Computed values

## Li₂CdSnS₄ (space group I4̄2m, #121)
MACE-MPA-0+D3(BJ) (machine-learned potential) results
atomic volume: 22.0 A^3/atom
experiment: Li2CdSnS4 (Pmn21): volume 22.48 Å³/atom (296 K, diffraction)

## NbNiB (space group Cmcm, #63)
DFT (r2SCAN) results
superconducting Tc (mu* = 0.10): 0.11 K
superconducting Tc (mu* = 0.16): 0.00 K

## BaCo₃(P₂O₇)₂ (space group P2₁/c, #14), for T = 600 K
r2SCAN+U results
median phonon MFP for thermal transport: 14 nm
κ-weighted median phonon speed: 2.9 km s⁻¹
median heat-carrier lifetime: 4.3 ps

## amorphous Si₂N₂O, substitutional indium impurity at the silicon site (InSi), mean of the individual site values
hybrid DFT (HSE06) results
remark: this method failed its lab check in oxides; a learned potential made the glass; the carrier often lies away from the defect
E(-2/-1) - E_VBM: 4.37 eV
E_CBM - E(-2/-1): 0.32 eV